Computed values

tetragonal YbOBr (ytterbium oxybromide) (space group P4/nmm, #129), T = 300 K
functional: r²SCAN+rVV10
phonon thermal conductivity along the a axis: 8.6 W/(m K)
lattice thermal conductivity along [010]: 8.6 W/(m K)
c-axis phonon thermal conductivity kph: 0.64 W/(m K)

hexagonal WAl5 (space group P6322, #182), electrons in the conduction band
functional: HSE06 + SOC
maximum power factor per unit relaxation time (PF/τ) at 900 K: 0.33 ×10¹⁰ W/(m K² s)

tetragonal Pt12Ga3Si (space group P4/mmm, #123)
functional: r2SCAN
average QTAIM atomic volume of Pt: 16.3 Å^3
average QTAIM atomic volume of Ga: 10.3 Å^3
average QTAIM atomic volume of Si: 10.3 Å^3

rhombohedral EuSn2I6 (space group R-3m, #166)
functional: r²SCAN+rVV10
europium electric field gradient (Vzz): -0.36 ×10²¹ V/m²
quadrupole asymmetry parameter for europium: 0.00
size of the Eu NMR quadrupolar coupling CQ: 7.81 MHz
highest Eu NQR frequency: 2.34 MHz
tin electric field gradient (Vzz): 0.95 ×10²¹ V/m²
quadrupole asymmetry parameter for tin: 0.00

CrCdO6I (space group P312)
functional: HSE06
remark: not the ground state
cell length a: 5.095 Å
c: 4.865 Å
crystal density: 5.880 g/cm^3
avg. NN distance rNN: 1.937 Å
minimum interatomic distance: 1.875 Å

monoclinic CdTi(PO4)2 (space group C2/m, #12)
functional: r2SCAN
hole effective mass along the b axis: 1.3 mₑ
hole effective mass along a direction 17° from [101]: 2.9 mₑ
hole effective mass along a direction 8° from [10−1]: 6.8 mₑ

trigonal Lu2O (space group P-3m1, #164)
functional: BLYP
ΔHf: -1.85 eV per atom

tetragonal Sr2Ag4SnSb3 (space group P-4m2, #115)
functional: r²SCAN+rVV10
ε2^inter(3 eV): 15
ε2^inter(5 eV): 5.7

orthorhombic Li3MnO4 (lithium manganate(V)) (space group Pmn21, #31), T = 600 K
functional: r²SCAN+U
third- to second-order force ratio F3/F2 in percent at classical thermal displacements: 28
% of heat-carrying phonon scattering from 4ph processes: 15
coherence contribution to lattice thermal conductivity in percent: 10

orthorhombic PtZnAl2 (space group Cmcm, #63)
functional: r2SCAN
stiffness coefficient c11: 87.9 GPa
stiffness coefficient c12: 115 GPa
stiffness coefficient c13: 88.8 GPa
stiffness coefficient c22: 268 GPa
stiffness coefficient c23: 75.2 GPa
stiffness coefficient c33: 250 GPa

monoclinic Ag3CuF7 (space group Cm, #8)
functional: r2SCAN
saturation magnetisation μ_0M_s: 0.24 T
spin polarisation at the Fermi level: -100 %

B-type Sc2O3 (space group C2/m), N on O's site, site 2a at 0 0 0
functional: r²SCAN with HSE06 band edges
remark: further charges may be stable
(+2/+3) thermodynamic transition level above the valence band edge: 1.19 eV
(+2/+3) thermodynamic transition level below the conduction band edge: 4.04 eV
(0/+2) thermodynamic transition level above the valence band edge: 1.36 eV
(0/+2) thermodynamic transition level below the conduction band edge: 3.87 eV
(-1/0) thermodynamic transition level above the valence band edge: 1.65 eV
(-1/0) thermodynamic transition level below the conduction band edge: 3.58 eV

hexagonal Ba3InRuIrO9 (space group P63mc, #186), 193Ir Mössbauer spectroscopy
functional: r2SCAN
Ir IS vs. Ir metal: -0.75 mm/s

Bi2Ti2O7 (space group Fd-3m)
functional: r2SCAN
atomic volume: 12.5 Å³/atom

orthorhombic ordered SrSe0.25S0.75 (space group Cmmm, #65)
functional: HSE06
crystal density: 3.855 g/cm^3
avg. NN distance rNN: 3.031 Å
cell length a: 8.621 Å
unit-cell parameter b: 12.19 Å
c: 4.309 Å
average distance between S and its 6 nearest neighbours: 3.036 Å

tetragonal CdP2 (cadmium diphosphide) (space group I4122, #98), P vacancy defect
functional: r²SCAN with HSE06 band edges
remark: further charges may be stable
(-1/+1) thermodynamic transition level above the valence band edge: 1.26 eV
(-1/+1) thermodynamic transition level below the conduction band edge: 0.11 eV

rosiaite (lead metaantimonate), under 2.5 GPa
functional: WC
atomic volume: 14.7 Å³/atom
expt.: PbSb2O6 (P-31m) at ambient pressure: volume = 14.49 Å³/atom (diffraction)

cubic CsAlO2 (cesium aluminate) (space group Fd-3m, #227)
functional: r2SCAN
ΔHf: -2.77 eV per atom

rhombohedral Ba2ZrTiS6 (space group R-3m, #166), electrons in the conduction band
functional: r²SCAN + SOC
remark: The undoped crystal's own electrons and holes change the coefficient by 10 μV/K or more up to 10¹⁸ per cm³ at 300 K, up to 10¹⁹ at 600 K and up to 10²⁰ at 900 K, and the second set's often at heavier doping and lower temperature too. Those values hang on the gap, and on giving electrons and holes the same relaxation time. r2SCAN usually makes a gap too narrow. HSE06 gives these bands a gap of 0.64 eV
maximum S²σ/τ at room temperature for abs(S) ≥ 100 μV/K: 1.9 ×10¹⁰ W/(m K² s)
maximum S²σ/τ at 600 K for abs(S) ≥ 100 μV/K: 7.5 ×10¹⁰ W/(m K² s)

monoclinic PrVO3 (space group P21/c, #14)
functional: r²SCAN+U
Pugh's ratio B/G: 2.33
longitudinal elastic wave velocity (vl): 6.59 km s⁻¹
transverse sound velocity: 3.44 km s⁻¹
average sound speed v_avg: 3.85 km s⁻¹
Debye temperature TD: 500 K
minimum lattice thermal conductivity: 1.4 W/(m K)

Sr6Pt(CN2)2N3 (space group P21212)
functional: r2SCAN
hole effective mass along the c axis: 7.3 mₑ
hole effective mass along the b axis: 9.1 mₑ

defect chalcopyrite manganese thiogallate(102), top layer MnGa2S4, then MnGa2S4, from the bulk band edges
functional: HSE06
surface EA: 3.63 eV

tetragonal Fe4TiSi3 (space group P4/mmm, #123)
functional: LDA (VWN)
density of states within about 0.2 eV of the Fermi energy: 0.273 states/eV per atom

monolayer SnS2 on PtTe
functional: r²SCAN+rVV10
ideal work of separation (unrelaxed): 0.271 J/m^2
interfacial spacing: 3.40 Å
contact work function: 4.79 eV
VL shift on addition of the two-dimensional layer: 0.409 eV

tetragonal Co4Zn5 (space group I4/mmm, #139)
functional: r2SCAN
N_3d(EF) of Co in states/(eV·Co atom): 0.60
N_3d(EF) of Zn in states/(eV·Zn atom): 0.009

tetragonal Zn2GeS4 (space group I-42m, #121), p-type transport
functional: r²SCAN + SOC
thermoelectric power (TEP) at 900 K with doping of 1e+18 per cubic centimetre: 820 μV K⁻¹
thermoelectric power (TEP) at 900 K with doping of 1e+19 per cubic centimetre: 622 μV K⁻¹
thermoelectric power (TEP) at 900 K with doping of 1e+20 per cubic centimetre: 424 μV K⁻¹
thermoelectric power (TEP) at 900 K with doping of 1e+21 per cubic centimetre: 229 μV K⁻¹

cubic AuAl (space group P213, #198)
functional: HISS
calculated energy gap: 0.00 eV
expt.: AuAl (monoclinic B31, P21/m): band gap = 0 eV (metallic, no gap)

monoclinic V3O7(OH) (space group P21/m, #11)
functional: r²SCAN+rVV10
energy above the convex hull: 27 meV atom⁻¹
cohesive energy per atom: 5.63 eV per atom
crystal density: 3.56 g/cm^3

cubic CsNiPO4·6H2O (space group F-43m, #216)
functional: r²SCAN+U
valence-band effective DOS at room temperature: 1.4e+21 cm^-3
energy separation to the next valence band of the same spin: 0.04 eV
energy separation between the spin-up and spin-down valence-band maxima: 0.10 eV

IrSiS (space group P21)
functional: r2SCAN
stiffness coefficient c46: -22.9 GPa

La4PdSe2S (space group P2/m)
functional: r²SCAN+rVV10
CIELAB lightness L*: 57
a* coordinate in CIELAB color space: -2
CIELAB b*: 3
chroma (C*ab): 4

orthorhombic MnCo2Sn3 (space group Cmmm, #65)
functional: r2SCAN
stiffness coefficient c44: 57.9 GPa
stiffness coefficient c55: 45.5 GPa
stiffness coefficient c66: 62.0 GPa